Computed values

* Cr3Si [Pm-3n]: r²SCAN volume 11 Å³/atom; vs experiment: volume = 11.81 Å³/atom (diffraction)
* Li₂Zr₃Sn₃N (lithium zirconium tin nitride) [#193]: r²SCAN volume 19 Å³/atom
* intermetallic HfCuGa [#187]: r²SCAN volume 16 Å³/atom
* Ge₂VF₈ [#2]: r2SCAN+U+rVV10 volume 15 Å³/atom
* La₁₂AlSi₅ (lanthanum aluminum silicide) [#71]: r²SCAN volume 30 Å³/atom
* ordered CdS₀.₂₅Te₀.₇₅ [#8]: r²SCAN volume 33 Å³/atom
* intermetallic Nb₁₂PtZn₃ [#47]: r²SCAN volume 17 Å³/atom
* ErNi₂B₂ (erbium nickel boride) [#15]: r²SCAN volume 12 Å³/atom
* Gd2S3-type Y₂O₃: r²SCAN volume 13 Å³/atom; vs experiment: Y2O3 (Ia-3): volume = 14.87 Å³/atom (diffraction)
* YMn2Si2 [I4/mmm]: r²SCAN (remark: doubtful) volume 16 Å³/atom
* BaY₂O₄ (barium yttrium oxide) [#227]: LAK volume 18 Å³/atom
* WTa₂VC₃ (tungsten tantalum vanadium carbide) [#160]: r2SCAN+D3(BJ) volume 11 Å³/atom
* Li3BaSr2P3 [R32]: PET-OMat-S+D3(BJ) (machine-learned potential) volume 23 Å³/atom
* ordered InSb₀.₇₅P₀.₂₅ [#25]: HSE06 volume 32 Å³/atom
* Nb5CrMn4 [P4/mmm]: PBEsol volume 14 Å³/atom
* HfGeMoO₆ [#102]: r2SCAN+U volume 11 Å³/atom
* intermetallic Sr₃Au₂Al₃ [#63]: r²SCAN volume 27 Å³/atom
* LaCeBe26 [F432]: r²SCAN volume 10 Å³/atom
* Ti₂O (titanium oxide) [#58]: r2SCAN+SOC volume 12 Å³/atom
* YCuSnTe₃ (yttrium copper tin telluride) [#63]: r2SCAN+rVV10 volume 28 Å³/atom
* intermetallic Zr₃Pt₂RhZn₃ [#189]: r2SCAN+SOC volume 17 Å³/atom
* Ca6In5N [R-3c]: r²SCAN volume 28 Å³/atom
* U₅Mo₁₀B₂₄ (uranium molybdenum boride) [#59]: r²SCAN volume 10 Å³/atom; vs experiment: volume = 10.43 Å³/atom (diffraction)
* intermetallic Ir₂Au [#139]: r2SCAN+SOC volume 15 Å³/atom
* CsRbCaCl₄ (cesium rubidium calcium chloride) [#107], under biaxial strain of +2.4% in the (001) plane: r²SCAN volume 36 Å³/atom
* intermetallic Sc₂RuIn [#123], at p = 1.5 GPa: SCAN volume 19 Å³/atom; vs experiment: Sc2RuIn (P4/mmm) at ambient pressure: volume = 19.23 Å³/atom (293 K, diffraction)
* intermetallic Ca₂RhAu₃Ga₄ [#115]: r²SCAN volume 19 Å³/atom
* CuAl₂Cl₈ (copper aluminum chloride) [#14]: r2SCAN+rVV10 volume 25 Å³/atom; vs experiment: volume = 26.95 Å³/atom (293 K, diffraction)
* YCu₂Ge (yttrium copper germanide) [#63]: r²SCAN volume 17 Å³/atom
* ordered Cs₁.₅Rb₀.₅S [#115]: PET-OMat-S (machine-learned potential) volume 45 Å³/atom
* RbTlSb [C2/m]: r2SCAN+rVV10 volume 36 Å³/atom